Calculated properties

intermetallic Ni7Ga in #225 / r²SCAN+SOC / spin-only magnetisation: 0.56 T
intermetallic CoNi9Al2 in #2 / r²SCAN+SOC / spin-only magnetisation: 0.51 T
lanthanum cobalt arsenide (LaCo2As2) in #129 / r²SCAN+SOC / spin-only magnetisation: 0.14 T; vs observed: LaCo2As2 (I4/mmm): net moment 0.176 μB/atom (with 1.98 Co atoms per formula unit, at 10 K, from the magnetisation in a field, on a polycrystal)
intermetallic FeCo7Rh2 in #2 / r²SCAN+SOC / spin-only magnetisation: 1.78 T